First-principles data

We ran HSE06 on double perovskite Sr2ZnMoO6 (I4/m, tetragonal) and found that its calculated band gap is 3.6 eV. Experiment gives it a band gap of 2.7 eV (powder, diffuse reflectance). We ran PBEsol on wurtzite beryllium sulphide ((11-20) biaxial strain, ε = +1.5%) and found that its volume is 14 Å³ per atom. We ran MACE-MPA-0 (machine-learned potential) on CsK4CuO2S (P4/mmm, tetragonal) and found that its shear modulus (Hill average) is 7.29 GPa, its Young's modulus (Hill average) is 19.58 GPa, its elastic constant C11 is 37.78 GPa, its elastic constant C12 is 7.93 GPa, its elastic constant C13 is 10.39 GPa and its elastic constant C33 is 58.78 GPa. We ran SCAN on NaCl-type tin(II) telluride and found that its formation energy is -0.2 eV per atom. Experimentally, it has a formation enthalpy of -61.3 kJ/mol (298 K). When CaRh2Cu4 (I4/mmm, tetragonal) is calculated with r2SCAN, the states at the Fermi level is 0.52 per eV per atom. We ran r2SCAN on ScAg2Zn (I-4m2) and found that its reflectance (450 nm) is 43 %, its reflectance (550 nm) is 53 %, its reflectance (633 nm) is 59 % and its reflectance (650 nm) is 60 %. When SrS3 (strontium trisulfide) (Pmma, orthorhombic) is calculated with HSE06, the calculated least direct gap is 1.24 eV and the calculated band gap with spin-orbit coupling is 1.24 eV. When Lu3As2Bi (P-3m1, trigonal) is calculated with MACE-MPA-0 (machine-learned potential), the formation energy is -1.2 eV per atom. When FePd4CuGa2 (P4/mmm, tetragonal) is calculated with r2SCAN (remark: elastically unstable), the density is 10.2 g/cm³. We ran r2SCAN on HfTi2Pt4Sb4 (I-42m, tetragonal) (T = 300 K) and found that its frequency below which heat is carried in 100 nm grains (50%) is 55 cm-1 and its frequency below which heat is carried in 100 nm grains (90%) is 118 cm-1. When RbNaPb2Sb2 (Cm, monoclinic) is calculated with PBEsol, the volume is 36 Å³ per atom. We ran r2SCAN on Sr2Au3ZnGe4 (P-4m2) and found that its absorption of a small sphere in water (400 to 700 nm) is 19 μm²/μm³ and its absorption of a small sphere in water (700 to 1350 nm) is 7.2 μm²/μm³. When S vacancy in HgIn4P4S (R3m) is calculated with HSE06, the transition level above valence band (+2/0) is 0.59 eV and the transition level below conduction band (+2/0) is 0.58 eV. When NbMnSi (P-62m) is calculated with r2SCAN, the states at the Fermi level per eV per atom of its element (Nb 4d) is 0.69, the states at the Fermi level per eV per atom of its element (Mn 3d) is 0.77 and the states at the Fermi level per eV per atom of its element (Si 3p) is 0.12. When Eu2AgTe4 (P-4m2) is calculated with r²SCAN+rVV10, the mean Bader basin volume (Ag) is 22.4 Å³, the mean Bader basin volume (Eu) is 20.7 Å³ and the mean Bader basin volume (Te) is 36.0 Å³. When Zr2Al4C5 (R-3m) is calculated with r2SCAN, the formation energy is -0.5 eV per atom.